formula	space group	functional	mean atomic volume [Å³/atom]	experimental value
wurtzite InSb	P63mc	GGA-PBEsol	35	InSb (F-43m): volume = 34.12 Å³/atom (diffraction)